{"compound": "AgCuAl2Te4", "space_group": "I-4", "method": "r2SCAN+rVV10", "average volume per atom [Å^3/atom]": 28.6}
{"compound": "Pd4PtSn10", "space_group": "R-3m", "method": "DFT (r2SCAN)", "average volume per atom [Å^3/atom]": 22.7}
{"compound": "GeSnO4", "space_group": "C2", "system": "at 5 GPa", "method": "DFT (PBEsol)", "average volume per atom [Å^3/atom]": 13.7}
{"compound": "Na2Y2NpSe6", "space_group": "C2/m", "method": "r2SCAN+rVV10", "average volume per atom [Å^3/atom]": 27.4}
{"compound": "Ni7PtGe8", "space_group": "P-1", "method": "DFT (r2SCAN)", "average volume per atom [Å^3/atom]": 13.7}
{"compound": "BaTi2O5", "space_group": "C2/m", "lab value": "volume 12.68 Å³/atom (diffraction)", "method": "DFT (PBEsol)", "average volume per atom [Å^3/atom]": 12.5}
{"compound": "LaBiSbO6", "space_group": "P21/c", "method": "r2SCAN+rVV10", "average volume per atom [Å^3/atom]": 13.8}
{"compound": "PbBi2HfO6", "space_group": "R3", "method": "MS-PBEl", "average volume per atom [Å^3/atom]": 16.2}
{"compound": "Sr2Ag2BiAs", "space_group": "P-6m2", "method": "r2SCAN+rVV10", "average volume per atom [Å^3/atom]": 27.1}
{"compound": "C14H14CdN2O5S2", "space_group": "C2/c", "method": "r2SCAN+rVV10", "average volume per atom [Å^3/atom]": 10.4}
{"compound": "In2GaAsPSb", "space_group": "Cm", "method": "DFT (PBEsol)", "average volume per atom [Å^3/atom]": 27.2}
{"compound": "NaInSnO4", "space_group": "I-4", "method": "DFT (PBEsol)", "average volume per atom [Å^3/atom]": 18.1}
{"compound": "SrCaCd2O4", "space_group": "Cmmm", "method": "DFT (r2SCAN)", "average volume per atom [Å^3/atom]": 14.2}
{"compound": "Ni", "space_group": "R-3m", "lab value": "Ni (Fm-3m): volume 10.94 Å³/atom (diffraction)", "method": "HSE12s", "remark": "doubtful", "average volume per atom [Å^3/atom]": 12.4}
{"compound": "LaGaTe2", "space_group": "Cmcm", "method": "DFT (r2SCAN)", "average volume per atom [Å^3/atom]": 33.4}
{"compound": "Ba2Zn4Al2SiGe", "space_group": "Amm2", "system": "ε_[001] = -0.75%, uniaxial", "method": "PET-MAD-S 1.6 (machine-learned potential)", "average volume per atom [Å^3/atom]": 21.5}
{"compound": "Ti2CuAl", "space_group": "Pmmm", "system": "+1.5% (001) biaxial strain", "method": "optB88-vdW", "average volume per atom [Å^3/atom]": 15.5}
{"compound": "Ti4RhCu3", "space_group": "P4mm", "method": "SevenNet-0 (machine-learned potential)", "average volume per atom [Å^3/atom]": 14.8}
{"compound": "KNa(HNO3)4(NO3)2", "space_group": "P1", "method": "r2SCAN+rVV10", "average volume per atom [Å^3/atom]": 11.4}
{"compound": "Al31HfO48", "space_group": "R3", "method": "DFT (r2SCAN)", "average volume per atom [Å^3/atom]": 8.6}
{"compound": "ScNiGa", "space_group": "Imma", "method": "PET-OMat-S (machine-learned potential)", "average volume per atom [Å^3/atom]": 15.4}
{"compound": "SrCa3Sb3", "space_group": "P213", "method": "r2SCAN+rVV10", "average volume per atom [Å^3/atom]": 31.2}
{"compound": "Sr2TlTaO6", "space_group": "Fm-3m", "method": "r2SCAN-L", "average volume per atom [Å^3/atom]": 14.5}
{"compound": "Ca2Ni2Ir", "space_group": "C2/c", "method": "DFT (r2SCAN)", "average volume per atom [Å^3/atom]": 18.9}